Computed values

Q: What does HSE12s+SOC give for NiAgAl2 in R3m?
A: The calculated band gap is 0.0 eV.

Task: estimate the r²SCAN result for Ti5Ta2Rh in Fmm2.
Answer: calculated band gap 0.0 eV

Q: What does HSE give for V<sub>3</sub>Si<sub>4</sub>O<sub>10</sub>F<sub>2</sub> in C2/m?
A: The calculated band gap is 3.6 eV.

Task: estimate the r2SCAN+rVV10 result for RbCdScTe<sub>3</sub> in Cmcm.
Answer: calculated band gap 1.3 eV

Task: estimate the HSE06+D3(BJ) result for HfSnSe<sub>2</sub>Te<sub>2</sub> in P-3m1 (-3.6% uniaxial deformation along [0001]).
Answer: calculated band gap 0.0 eV

Q: What does HSE give for Ba<sub>4</sub>Te<sub>2</sub>SeS in P2/m?
A: The calculated band gap is 2.4 eV.

Task: estimate the r2SCAN+rVV10 result for C<sub>7</sub>H<sub>12</sub>N<sub>12</sub>O<sub>4</sub>S in P-1.
Answer: calculated band gap 2.7 eV

Task: estimate the G0W0 with spin-orbit coupling result for Be<sub>3</sub>ZnGe<sub>4</sub>As<sub>8</sub> in P-4.
Answer: calculated band gap 1.4 eV

Task: estimate the r²SCAN result for tetragonal SrZrO<sub>3</sub>.
Answer: calculated band gap 4.2 eV

Task: estimate the HSE result for TlLaMo<sub>2</sub>O<sub>8</sub> in I-4.
Answer: calculated band gap 3.0 eV

Q: What does HSE give for MoAt<sub>3</sub> in P6<sub>3</sub>/mcm?
A: The calculated band gap is 2.1 eV.

Q: What does r²SCAN give for Ag<sub>5</sub>MnSe<sub>5</sub> in C2/m?
A: The calculated band gap is 0.0 eV.

Task: estimate the HSE06+D3(BJ) result for W<sub>2</sub>C<sub>3</sub> in P6<sub>3</sub>/mmc (constrained to the W<sub>2</sub>N<sub>3</sub> lattice).
Answer: calculated band gap 0.0 eV

Q: What does OFR2 give for epsilon-ZrH2 in I4/mmm?
A: The calculated band gap is 0.0 eV.

Q: What does GGA-PBEsol give for Ti<sub>12</sub>Mn<sub>12</sub>N<sub>5</sub> in F-43m?
A: The calculated band gap is 0.0 eV.

Task: estimate the HSE result for huntite-type SmGa<sub>3</sub>(BO<sub>3</sub>)<sub>4</sub> (remark: 4f levels left out).
Answer: calculated band gap 6.7 eV

Task: estimate the HSE06+D3 result for SnP<sub>2</sub>S<sub>7</sub> in C2.
Answer: calculated band gap 2.5 eV

Task: estimate the HSE result for Y<sub>2</sub>Ni<sub>3</sub>ZnGe<sub>4</sub> in P-4m2 (at p = 4 GPa).
Answer: calculated band gap 0.0 eV

Q: What does r²SCAN give for orthorhombic RbRuOsO6 in Imma, No. 74?
A: The calculated band gap is 0.0 eV.

Q: What does HSE give for NaSCN in Pnma?
A: The calculated band gap is 5.3 eV.

Q: What does HSEsol give for Ti<sub>2</sub>In in Cmcm ((001) in-plane biaxial strain of -2.25%, no out-of-plane cell relaxation)?
A: The calculated band gap is 0.0 eV.

Q: What does HISS give for Ca<sub>2</sub>LiCdGa<sub>6</sub> in P-4m2 (1/1 superlattice)?
A: The calculated band gap is 0.0 eV.

Q: What does DFT-LDA give for Ga<sub>4</sub>AlP<sub>2</sub>As<sub>3</sub> in Imm2?
A: The calculated band gap is 1.1 eV.

Q: What does HSE give for 51R-SiC in R3m?
A: The calculated band gap is 2.9 eV.
In experiments on SiC (4H), the band gap is 3.2 eV (approximate value).

Task: estimate the HSE result for BaSiO<sub>3</sub> in P-1.
Answer: calculated band gap 5.9 eV

Task: estimate the HSE12 result for the (100) Sr<sub>2</sub>CuGaO<sub>3</sub>S surface in P4/nmm (d<sub>slab</sub> = 5.8 Å).
Answer: calculated band gap 1.1 eV
As measured, bulk Sr2CuGaO3S (P4/nmm) has a band gap of 2.43 eV (powder, diffuse reflectance).

Task: estimate the r²SCAN result for Y4CSe2S in P2/m.
Answer: calculated band gap 0.0 eV

Task: estimate the r2SCAN0 result for Ba<sub>8</sub>HfZr<sub>7</sub>O<sub>24</sub> in Pm-3m.
Answer: calculated band gap 5.9 eV

Q: What does HSE give for HgMg<sub>3</sub>S<sub>3</sub>Te in R3m?
A: The calculated band gap is 0.9 eV.

Task: estimate the DFT-LDA result for Ta<sub>2</sub>Mo<sub>3</sub>Ni in R-3m (constrained to the Ta<sub>2</sub>V<sub>3</sub>Ni lattice).
Answer: calculated band gap 0.0 eV

Q: What does r2SCAN+rVV10 give for K2PbHfTe4 in P2/m (at 1 GPa)?
A: The calculated band gap is 0.5 eV.

Task: estimate the HSE result for the (001) surface of SnGe3 in Cmcm (8.3 Å film, hydrogen-capped).
Answer: calculated band gap 1.4 eV